DFT results

crystal & symmetry & case & observed & method & theoretical smallest valence-to-conduction band gap at the same k-point [eV] \\
\hline
zinc-blende BP & F-43m & -1% uniaxial strain along [111] & BP (F-43m): smallest direct gap = 4.25 eV (film, photo- and electroreflectance) & DFT (PBEsol) & 3.264 \\